How well do first-principles methods describe MgB4 (Pnma)?

Heat capacity at 300 K
- calculated, PBEsol, quasi-harmonic to first order, at constant pressure, with the electrons' part, if any: 70.5 J/(K mol MgB4)
- calculated, r2SCAN: 69.5 J/(K mol MgB4)
- calculated, r2SCAN+rVV10, quasi-harmonic to first order, at constant pressure, with the electrons' part, if any: 70 J/(K mol MgB4)
- calculated, first-order quasi-harmonic phonons in HSE06 (with r2SCAN's k-mesh correction): 68.5 J/(K mol MgB4)
- lab: 70.17 J/(mol K) (heat capacity, 298 K)
- lab: 16.78 cal/(mol K) (heat capacity, 293 K)

Formation energy
- calculated, r2SCANh: -0.175 eV/atom
- calculated, optB86b-vdW: -0.149 eV/atom
- calculated, PBEsol: -0.139 eV/atom
- calculated, vdW-DF2: -0.159 eV/atom
- calculated, PBE0: -0.153 eV/atom
- calculated, LDA: -0.149 eV/atom
- calculated, PET-OMat (a learned potential that was trained on PBE), at its own relaxed structure and not DFT's: -0.097 eV/atom
- calculated, r2SCAN: -0.175 eV/atom
- calculated, HSE06: -0.152 eV/atom
- calculated, rev-vdW-DF2: -0.142 eV/atom
- calculated, vdW-DF3-opt2: -0.141 eV/atom
- calculated, MACE-MPA-0 (a learned potential that was trained on PBE), at its own relaxed structure and not DFT's: -0.073 eV/atom
- calculated, r2SCAN+D4: -0.18 eV/atom
- calculated, SCAN: -0.161 eV/atom
- lab: -25.1 kcal/mol, or -0.218 eV/atom (formation enthalpy, 298 K, high-temperature equilibrium)
- lab: -105.02 kJ/mol, or -0.21769 eV/atom (formation enthalpy, powder, 298.15 K, equilibrium pressure)
- lab: -105.1 kJ/mol, or -0.2179 eV/atom (formation enthalpy, 298 K)
- lab: -73.67 kJ/mol, or -0.1527 eV/atom (formation enthalpy, calorimetry)

Density
- calculated, LDA: 2.61 g/cm³
- calculated, PBE: 2.51 g/cm³
- calculated, r2SCAN+rVV10: 2.53 g/cm³
- calculated, PBEsol: 2.54 g/cm³
- calculated, HSE06: 2.54 g/cm³
- calculated, HSE06+D3: 2.62 g/cm³
- calculated, r2SCAN: 2.53 g/cm³
- calculated, SCAN: 2.55 g/cm³
- lab: 2.495 g/cm³ (pycnometry)